DFT results

[r2SCAN] zircon-type LuO4P (space group I41/amd, #141): second-order elastic constant C11 = 304 GPa, second-order elastic constant C12 = 33.3 GPa, second-order elastic constant C13 = 108 GPa, second-order elastic constant C33 = 397 GPa, second-order elastic constant C44 = 86.6 GPa, second-order elastic constant C66 = 24.0 GPa [experiment: C11 = 320 GPa (Brillouin scattering), C12 = 36 GPa (Brillouin scattering), C13 = 115 GPa (Brillouin scattering), C33 = 382 GPa (Brillouin scattering), C44 = 84.6 GPa (Brillouin scattering), C66 = 21.7 GPa (Brillouin scattering)]
[r2SCAN] La2MgO6Zr (space group R-3, #148): theoretical bandgap energy = 4.78 eV